First-principles data

| Compound | Space group | System | Theory | Remark | Cell volume per atom [Å^3/atom] | experiment |
|---|---|---|---|---|---|---|
| Ti₆SeO₅ | P6̄2m | - | DFT (PBEsol) | - | 10.6 | - |
| Ni₂Lu Laves phase | Fd3̄m | - | r2SCAN+rVV10 | - | 14.1 | volume = 14.81 Å³/atom (diffraction) |
| Ga₂ZnCu₃ | P4/mmm | - | r2SCAN meta-GGA | - | 13.0 | - |
| fcc elemental silver | - | -1.5% isotropic strain within the (111) plane | MS-PBEl | doubtful: the k-mesh, or the interpolation on it, may be too coarse | 16.9 | unstrained Ag (Fm-3m): volume = 17.05 Å³/atom (293 K, diffraction) |
| ordered CsSmGe₀.₈₇₅Si₀.₁₂₅Se₄ | P1 | - | HSEsol | - | 30.8 | - |
| Nb₂Ta₃V₂C₇ | R3m | uniaxial strain ε = +2.4% along [0001] | DFT (PBEsol) | - | 10.5 | - |
| ZnLa | Pnma | - | r2SCAN meta-GGA | - | 27.1 | ZnLa (Pm-3m): volume = 26.37 Å³/atom (diffraction) |
| ordered Zn₀.₅Cd₀.₅Se₂ | P2₁/c | - | r2SCAN meta-GGA | - | 22.8 | - |